DFT results

SrTc<sub>2</sub>O<sub>8</sub> (space group R-3)
functional: r2SCAN shifted to the HSE06 gap
onset of direct absorption at 1 per μm: 4.70 eV
calculated onset above band gap: 0.05 eV
onset of direct absorption at 10 per μm: 4.77 eV
direct absorption at 589 nm: 0.00 per μm
efficiency of an ideal solar cell 0.5 μm thick by direct absorption: 0.0 %

BaCa<sub>4</sub>Mg (space group P4/mmm)
functional: DFT (r2SCAN)
width of hyperbolic range: 0.00 eV
mean interband ε2 from 800 to 2500 nm: 28

SrGeTe<sub>2</sub> (space group P4/mmm)
functional: PET-OMAD-S (machine-learned potential)
formation energy: -0.79 eV per atom

1T-SiTe2 (space group P-3m1)
functional: mBEEF
density of states within about 0.2 eV of the Fermi level: 0.399 states/eV per atom
mean Fermi velocity: 4.737 10⁵ m/s

Sr<sub>4</sub>FeSbO<sub>8</sub> (space group Cmmm), (110)-oriented surface, terminated by half a layer of Fe, with Sr beneath, from the bulk band edges
functional: r2SCAN+U
surface ionization energy: 3.77 eV

SrPd<sub>4</sub>P<sub>2</sub> (space group P4<sub>2</sub>/mnm)
functional: DFT (r2SCAN)
formation energy: -0.76 eV per atom

Pa3AcRb4O12 (space group No. 229)
functional: DFT (r2SCAN)
field gradient Vzz (Rb): 2.59 ×10²¹ V/m²
field gradient's asymmetry (Rb): 0.00
quadrupole coupling size (Rb): 8.35 MHz
highest NQR line (Rb): 4.18 MHz
field gradient Vzz (Ac): 0.00 ×10²¹ V/m²

InScAl<sub>3</sub>N<sub>5</sub> (space group R3m), -1.2% uniaxial strain along [0001]
functional: DFT (PBEsol)
energy relative to the unstrained cell: 1.720 meV/atom
uniaxial stress, positive in tension: -3.755 GPa

Ti2Ta3Rh (space group C2/m)
functional: DFT (r2SCAN)
width of hyperbolic range: 0.00 eV
mean interband ε2 from 800 to 2500 nm: 54

MgAg4In (space group C2/m)
functional: DFT (r2SCAN)
shear modulus: 18.6 GPa
Young's modulus: 52.2 GPa
Poisson ratio: 0.40
density: 8.68 g/cm³
hydrostatic bulk modulus: 86.4 GPa
universal anisotropy index: 51

Li<sub>2</sub>CeAmMo<sub>4</sub>O<sub>16</sub> (space group P-4)
functional: r2SCAN+U
calculated band gap with spin-orbit coupling: 0.06 eV

Ba<sub>2</sub>YFe<sub>3</sub>O<sub>8</sub> (space group P4/mmm)
functional: DFT (r2SCAN)
largest atomic moment: 3.71 μB
magnetisation: 0.00 T
lead of parallel spins over the best other order: -309 meV per magnetic atom
measured: ordered moment = 3.49 μB (for Fe, 295 K, neutron powder diffraction)

Ca2YMg3 (space group P4/mmm)
functional: DFT (r2SCAN)
mean spins with what they induce (Y): 0.32 μB

Ba<sub>2</sub>V<sub>3</sub>O<sub>9</sub> (space group P2<sub>1</sub>), (10-1)-oriented surface, terminated by O (out of BaO), with Ba (out of BaO) and O beneath, from the bulk band edges
functional: hybrid DFT (HSE06)
surface electron affinity: 3.00 eV

LaYInAl (space group F-43m)
functional: DFT (r2SCAN)
density: 5.630 g/cm³
mean distance to the nearest neighbour: 3.284 Å
lattice constant a: 7.583 Å
mean distance from the Al site to its 8 nearest neighbours: 3.284 Å

Pb2HgCl6 (space group Pnnm)
functional: r2SCAN+rVV10
mean Bader basin volume (Pb): 24.5 Å³
mean Bader basin volume (Hg): 19.9 Å³
mean Bader basin volume (Cl): 33.2 Å³

La<sub>2</sub>Pd<sub>3</sub>Zn<sub>4</sub>Sn (space group P-4m2)
functional: DFT (r2SCAN)
unscreened plasma energy of free electrons: 3.98 eV
least unscreened plasma energy over polarisations: 2.29 eV
lowest plasmon: 12.43 eV
plasmonic quality −ε1/ε2 at 633 nm: 0.41
sunlight absorbed by an opaque piece: 37 %
daylight through a 10 nm film: 29 %

Ag3SnSe3 (space group R-3), neutral Ag-on-Sn antisite, 28-atom cell, from the pure elements
functional: hybrid DFT (HSE06)
remark: doubtful: it includes the strain energy of another functional's geometry
formation energy: 0.62 eV

Mn<sub>2</sub>CoPo<sub>3</sub> (space group P6<sub>3</sub>/mmc)
functional: DFT (r2SCAN)
volume: 25.0 Å³ per atom

V2Re7 (space group P-3m1), -2.4% biaxial strain in the (0001) plane
functional: DFT (r2SCAN)
remark: doubtful
shortest distance from V to its first shell of neighbours: 2.584 Å

HgCd<sub>3</sub>Se<sub>2</sub>Te<sub>2</sub> (space group R3m), -3% biaxial strain in the (10-10) plane
functional: hybrid DFT (HSE06)
strain normal to the (10-10) plane: 3.044 %

Cs2Th(BO3)2 (space group R-3m)
functional: DFT (r2SCAN)
mean Bader charge (Cs): 0.86 e
mean Bader charge (Th): 2.84 e
mean Bader charge (B): 2.40 e
mean Bader charge (O): -1.56 e

La<sub>2</sub>Mg<sub>5</sub>Si<sub>3</sub> (space group P4mm)
functional: WC
volume: 22.3 Å³ per atom

Ti4Co8Sn3Si (space group R-3m)
functional: SevenNet-l3i5 (machine-learned potential)
volume: 13.6 Å³ per atom